Calculated properties

With DFT-PBE, we obtain for the (010) surface of ordered Zr<sub>0.5</sub>Ti<sub>0.5</sub>Si<sub>0.5</sub>Ge<sub>0.5</sub> [#11] (5.6 Å thick) (remark: doubtful: it includes the strain energy of another functional's geometry) an E<sub>surf</sub> of 1.6 J/m^2. With r2SCAN+U, we obtain for Bi2MgFeO6 [R3] a mean atomic volume of 13 Å3/atom. With PET-MAD-S 1.6 (machine-learned potential), we obtain for rock-salt BaTe [#225] (uniaxially strained by +0.75% along [001]) a mean atomic volume of 44 Å3/atom. Experimentally, unstrained BaTe (Fm-3m) has a volume of 42.62 Å³/atom (diffraction). With G0W0@r2SCAN, we obtain for CdSb2O4 [C2/m] a calculated G₀W₀ gap of 4.04 eV. With DFT-r2SCAN, we obtain for Co<sub>3</sub>H<sub>2</sub>Zn<sub>3</sub>Zr<sub>3</sub> [#189] a mean atomic volume of 13 Å3/atom. With DFT-r2SCAN, we obtain for CuSiZr [#62] a ρ<sub>calc</sub> of 6.56 g/cm^3, a signed distance to the hull of all other phases (positive above) of -33 meV per atom, an atomisation energy per atom of 5.46 eV atom⁻¹ and an electronic density of states at the Fermi level N(E<sub>F</sub>) of 0.39 per eV per atom. Calculations on chalcopyrite P<sub>2</sub>SiZn with DFT-r2SCAN yield an electron density-of-states effective mass of 0.51 m₀, a minimum directional electron effective mass of 0.29 m₀, an effective electron mass m<sub>n</sub>* in the direction of largest mass of 0.76 m₀, a vertical energy gap from the conduction band edge to the next band up of 0.61 eV, a hole density-of-states effective mass of 0.52 m₀ and a hole effective mass in the lightest direction of 0.42 m₀. In the lab, it shows an electron mass of 0.11 m_e and a hole mass of 0.4 m_e. With DFT-r2SCAN, we obtain for LiNbO<sub>6</sub>Sr<sub>3</sub> [#167] a calculated smallest direct gap of 3.86 eV.